{"formula": "SmPd3S4 (NaPt3O4 type, Pm-3n, 16 atoms per cell, powder diffraction)", "source": "experimental", "cell volume": "296.6 Å³, or 18.54 Å³ per atom"}
{"formula": "Eu2Ge2Se5 (P21/c, 36 atoms per cell, diffraction)", "source": "experimental", "cell volume": "938.4 Å³, or 26.07 Å³ per atom"}
{"formula": "Ag2MgCrF7 (Imma, 44 atoms per cell, powder)", "source": "experimental", "cell volume": "578.1 Å³, or 13.14 Å³ per atom"}
{"formula": "HoOF (R-3m, hexagonal axes, Z = 6, powder X-ray diffraction)", "source": "experimental", "cell volume": "237.2 Å³, or 13.18 Å³ per atom"}
{"formula": "CuInO2 (R-3m, hexagonal axes, 12 atoms per cell, powder)", "source": "experimental", "cell volume": "163 Å³, or 13.58 Å³ per atom"}
{"formula": "Mn3RhN (Pm-3m, 5 atoms per cell, diffraction)", "source": "experimental", "cell volume": "61.07 Å³, or 12.21 Å³ per atom"}
{"formula": "RbTaO3 (C2/m, 40 atoms per cell, diffraction)", "source": "experimental", "cell volume": "661.1 Å³, or 16.53 Å³ per atom"}
{"formula": "Cr2Zr (C15 Cu2Mg type, Fd-3m, 24 atoms per cell, high-temperature phase)", "source": "experimental", "cell volume": "374.3 Å³, or 15.60 Å³ per atom"}